Calculated properties

Compound & Space group & Case & Method & Remark & Result & lab value \\
\hline
NiCuAl & Cmcm & - & HSE & - & atomic volume 11.8 Å³/atom & - \\
orthorhombic HgCd₂S₃ & Cmc2₁ & Li(Cd) defect, in the growth limit that most favours this defect & r2SCAN+rVV10 with HSE06 band edges & - & formation energy (charge +1, Fermi level at VBM) 0.80 eV; formation energy (charge -1, Fermi level at VBM) 1.20 eV & - \\
triclinic C₁₁H₁₁NO₄S & P1̄ & - & r2SCAN+rVV10 shifted to the HSE06 gap & - & direct absorption edge (α = 1 μm⁻¹) 3.31 eV; calculated absorption onset energy minus bandgap 0.04 eV; direct absorption edge (α = 10 μm⁻¹) 3.41 eV; absorption coefficient at 589 nm from direct transitions 0.00 per μm; photovoltaic efficiency limit of a 0.5 μm film from direct optical transitions 2.2 % & - \\
Zn5Te4S & Imm2 & S vacancy & HSE & - & E(2+/0) - E_VBM 0.69 eV; E_CBM - E(2+/0) 1.28 eV & - \\
orthorhombic BaAu₂SnS₄ & C222₁ & (001) facet, terminated by half a plane of Ba, with S beneath, from the bulk band edges & HSE & - & surface EA 2.67 eV & - \\
tetragonal ZnSnAs₂ & P4̄m2 & evaluated at temperature T = 300 K & r2SCAN+rVV10 & - & phonon frequency below which 50% of the heat is carried 43 cm-1; phonon frequency below which 90% of the heat is carried 95 cm-1 & - \\
monoclinic SrCa₆Mg₂ & C2/m & - & r²SCAN & - & principal component of the electric field gradient at the strontium site -2.69 ×10²¹ V/m²; EFG asymmetry parameter η at the Sr site 0.59; modulus of the strontium nuclear quadrupole coupling e²Qq/h 19.8 MHz; highest Sr NQR frequency 3.21 MHz; principal component of the electric field gradient at the magnesium site -0.07 ×10²¹ V/m²; EFG asymmetry parameter η at the Mg site 0.94 & - \\
tetragonal Y₃Ag₂Al & P4/mmm & - & r²SCAN & - & atomic volume 23.7 Å³/atom & - \\
monoclinic Al₃S₄ & C2/m & - & OFR2 & - & atomic volume 17.4 Å³/atom & - \\
K₂PtS₂(013)/GeSb₂Te₄(0001) heterostructure & - & - & r2SCAN+rVV10 with HSE06 band edges & - & VBO (film − the substrate) -0.543 eV; CBO (film − the substrate) 1.63 eV & - \\
elpasolite Cs2NaBiF6 & Fm-3m & neutral F vacancy, 30-atom cell & r²SCAN & - & total magnetic moment per cell 1.001 μ_B; largest local spin magnetic moment μ_spin 0.340 μ_B & - \\
interface between Cu(001) and Sr-terminated orthorhombic perovskite-structured SrHfO₃(010) & - & - & r2SCAN+rVV10 & this method failed a lab check: a work of adhesion's change between two substrates & separation work 0.95 J/m²; metal–substrate work of adhesion Wa (not exceeding 2σ_metal) 0.95 J/m²; Young–Dupré contact angle 122 ° & - \\
tetragonal Cr₂NiIr & P4/mmm & - & r²SCAN & - & size of the spin moment per chromium atom with spin-orbit interaction included 2.50 μ_B & - \\
orthorhombic C₆H₄Ag₂N₈ & Pna2₁ & V(H) defect, 4a site (0.15, 0.78, 0.26), in equilibrium with the host's decomposition products & r2SCAN+rVV10 with HSE06 band edges & - & formation energy with the Fermi level at midgap 1.93 eV & - \\
trigonal SrAlIO₆ & P3̄1c & - & r2SCAN shifted to the HSE06 gap & - & zero-frequency electronic refractive index 1.75; high-frequency dielectric constant ε∞ 3.08; RI at 589 nm 1.78; long-wavelength refractive-index anisotropy 0.035; birefringence (λ = 589 nm) 0.039; Abbe number (νd) 49 & - \\
monoclinic Hf₂NbTe₆ & C2/m & two-dimensional structure, 1 monolayer & HSE06+D3(BJ) & - & calculated band gap 0.00 eV & - \\
tetragonal Zn₃BeSe₄ & I4̄2m & evaluated at temperature T = 600 K & r²SCAN & - & lattice thermal conductivity (kL) 6.8 W m⁻¹ K⁻¹; κ_lat without phonon-isotope scattering 6.9 W m⁻¹ K⁻¹; lattice thermal conductivity at a crystallite size of 100 nm 3.8 W m⁻¹ K⁻¹; lattice contribution to the thermal diffusivity 3.5 mm²/s; volumetric specific heat at constant volume 1.91 MJ/(m³ K); anharmonic linewidth/frequency (heat-capacity-weighted, %) 2.0 & - \\
β-MgMoO₄ & - & - & HSE & - & calculated minimum direct energy gap 5.24 eV & band gap 4.97 eV (single crystal, optical absorption edge) \\
rhombohedral MgZr₂Al₃ & R3̄m & - & r²SCAN & - & stiffness matrix element C11 225 GPa; stiffness matrix element C12 44.1 GPa; stiffness matrix element C13 47.7 GPa; stiffness matrix element C33 223 GPa; stiffness matrix element C44 92.6 GPa; stiffness matrix element C14 -2.7 GPa & - \\
Ti(112̄0)/single-layer PtSe₂ contact & - & - & r2SCAN+rVV10 & the sheet didn't stay whole & unrelaxed work of separation W_sep 6.990 J/m²; interlayer distance 0.982 Å; contact work function 3.285 eV; E_vac(with sheet) − E_vac(without sheet) 1.947 eV & - \\
orthorhombic LaRhAu & Pmma & - & r²SCAN & - & average interband dielectric loss factor ε″ over the 800–2500 nm band 20 & - \\
tetragonal Ac₂MnScO₆ & P4/mmm & - & r2SCAN+U & - & ρλ along the worst axis 314 ×10⁻¹⁶ Ω m²; transport spin polarization 100 % & - \\
tetragonal SrCaSi & P4/nmm & - & r²SCAN & - & Pugh ratio (K/G) 1.52; longitudinal wave speed cL 5.02 km s⁻¹; speed of sound (transverse waves) 2.97 km s⁻¹; average sound velocity 3.29 km s⁻¹; ΘD 304 K; κ_min 0.59 W m⁻¹ K⁻¹ & - \\
ZrNi4Al8 & I4/mmm & - & r²SCAN & - & bulk modulus B 147 GPa & - \\